Calculated properties

Task: estimate the r²SCAN result for Fe$_{7}$Mn$_{2}$Li$_{2}$Ge$_{9}$ (Cmmm).
Answer: formation energy -0.1 eV/atom

In the lab, Sr2TiO4 (I4/mmm) shows a formation enthalpy of -2288 kJ/mol (298 K, Kubaschewski's thermochemical tables).
Q: What does HSE give for Ruddlesden-Popper Sr2TiO4 (I4/mmm)?
A: The formation energy is -3.2 eV/atom.

Task: estimate the HSEsol result for Rb3Au7 (Cmmm).
Answer: formation energy -0.2 eV/atom

Task: estimate the r²SCAN result for NiYSi$_{2}$ (Cmcm).
Answer: formation energy -0.8 eV/atom

Q: What does r²SCAN give for CsKCdSiS4 (I-4)?
A: The formation energy is -1.2 eV/atom.

Task: estimate the r²SCAN result for Ca2AlTaO6 (P21/c).
Answer: formation energy -3.4 eV/atom

Q: What does GGA-PBE give for Mn3Co3NiSn (Pmm2)?
A: The formation energy is 0.0 eV/atom.

Task: estimate the r²SCAN result for CdHgMg$_{2}$Ba (I4mm).
Answer: formation energy -0.3 eV/atom

Q: What does r²SCAN give for SnHf$_{2}$O$_{6}$ (Cmmm)?
A: The formation energy is -3.1 eV/atom.

Q: What does HSE give for Sc$_{2}$CO$_{3}$F$_{4}$ (Amm2)?
A: The formation energy is -3.3 eV/atom.

Q: What does GGA-PBE give for ScBC$_{3}$ (Pmc2$_{1}$)?
A: The formation energy is -0.2 eV/atom.

Q: What does r2SCAN+rVV10 give for Fe$_{2}$AcP$_{2}$ (I4/mmm)?
A: The formation energy is -0.9 eV/atom.

Task: estimate the GGA-PBE result for SnHfN$_{2}$ (R3m).
Answer: formation energy -0.6 eV/atom

Task: estimate the r²SCAN result for Zn$_{3}$Fe (I4/mmm).
Answer: formation energy 0.0 eV/atom

Q: What does revPBE give for ZrSiC$_{2}$ (P6$_{3}$mc) (remark: doubtful: it includes the strain energy of another functional's geometry)?
A: The formation energy is 0.0 eV/atom.

Q: What does r2SCAN+rVV10 give for MgBF$_{5}$ (C2/c)?
A: The formation energy is -3.4 eV/atom.

Task: estimate the revPBE result for AlGaN$_{2}$ (P3m1) (P3m1 order with 33% unlike pairs).
Answer: formation energy -0.7 eV/atom

Measurements on CuMg2 (Fddd) find a formation enthalpy of -29.41 kJ/mol, or -0.1016 eV/atom (calorimetry).
Q: What does r2SCAN+rVV10 give for CuMg$_{2}$ (Fddd)?
A: The formation energy is -0.1 eV/atom.

Q: What does optB86b-vdW give for AcCl2F (P63/mmc)?
A: The formation energy is -3.3 eV/atom.

Task: estimate the GGA-PBE result for PtCs$_{2}$Cl$_{4}$ (P4/mmm).
Answer: formation energy -1.4 eV/atom

Q: What does r²SCAN give for Rh$_{3}$Mn$_{2}$Sb (P$\bar{3}$m1)?
A: The formation energy is -0.5 eV/atom.

Q: What does GGA-PBE give for BaGeB$_{2}$O$_{6}$ (P1)?
A: The formation energy is -2.3 eV/atom.

Q: What does r²SCAN give for YGeB (I41md)?
A: The formation energy is -0.5 eV/atom.

Task: estimate the r²SCAN result for CoYB$_{2}$ (Pnma) (no spin).
Answer: formation energy -0.5 eV/atom

Q: What does r²SCAN give for NbTiC (P3m1)?
A: The formation energy is -0.7 eV/atom.

Q: What does r²SCAN give for CsRbS8 (C2)?
A: The formation energy is -0.5 eV/atom.

Task: estimate the r²SCAN result for Sn$_{7}$Au$_{5}$Mg$_{5}$ (R3m).
Answer: formation energy -0.4 eV/atom

Q: What does PBE+D3(BJ) give for SnPtS4 (C2/m)?
A: The formation energy is -0.5 eV/atom.

Task: estimate the r2SCAN+rVV10 result for MgPo (F$\bar{4}$3m).
Answer: formation energy -0.7 eV/atom

Q: What does r²SCAN give for Zn$_{14}$Pd$_{3}$Ca$_{2}$ (R$\bar{3}$m)?
A: The formation energy is -0.4 eV/atom.

Q: What does r²SCAN give for Al$_{3}$CaGeS$_{5}$ (P$\bar{3}$m1)?
A: The formation energy is -1.3 eV/atom.

Q: What does GGA-PBE give for BiOs$_{2}$La$_{5}$ (I4/mcm) (no spin)?
A: The formation energy is -0.4 eV/atom.